First-principles data

According to DFT (r2SCAN), the orthorhombic LaZn$_2$ (101) surface (Imma) (terminated by 2 Zn, with 2 Zn beneath) has a work function φ of 3.8 eV.

According to DFT (r2SCAN), post-perovskite Mn$_2$O$_3$ has a largest atomic spin magnetic moment of 4.406 μ_B. In experiments on Mn2O3 (Pbca), the ordered moment is 3.1 μB (for Mn, 2 K, neutron powder diffraction).

According to DFT (r2SCAN), rhombohedral SrGaB$_2$O$_6$ (R-3) (+1% biaxial strain in the (0001) plane, other dimensions held) has an average nearest-neighbor distance of 1.552 Å, a minimum first-shell coordination distance d$_{min}$ of Ga of 1.985 Å and a distance from Ga to its farthest first-shell neighbor of 1.985 Å.

According to PET-OMat-S (machine-learned potential), rhombohedral Ga$_3$AlBAs$_5$ (R3m) has a volume per atom of 22 Å3/atom.

At the r²SCAN+U shifted to the HSE06 gap level, Th2S3-type Ti$_2$O$_3$ shows a static refractive index n(0) of 3.12, an ε$_∞$ of 9.71, a RI at 589 nm of 4.22, an optical anisotropy Δn in the long-wavelength limit of 0.418, a Δn(589 nm) of 0.648 and an E$_{onset}$ (direct absorption, α = 1/μm) of 1.64 eV. Experiment gives Ti2O3 (R-3c) an electronic permittivity of 31.2 (in the basal plane, IR reflectance oscillator fit).

According to DFT (LDA), a two-dimensional structure of monoclinic Ga$_4$Se$_3$S (Cm) (2 layers) has an energy of cleavage of 0.2 J/m^2.

According to DFT (r2SCAN), tetragonal ScTiGa$_2$ (P4/mmm) has a Ti quadrupolar coupling constant C$_Q$ (absolute value) of 2.06 MHz, a highest nuclear quadrupole resonance frequency of titanium of 0.441 MHz, an EFG tensor eigenvalue V$_{zz}$ for Ga of -9.56 ×10²¹ V/m², an asymmetry parameter of the electric field gradient at Ga of 0.02, a Ga quadrupolar coupling constant C$_Q$ (absolute value) of 39.5 MHz and a highest nuclear quadrupole resonance frequency of gallium of 19.8 MHz.

At the r²SCAN+rVV10 level, monoclinic Tl$_2$AgU$_2$Se$_6$ (C2/m) shows a calculated band gap of 0.0 eV.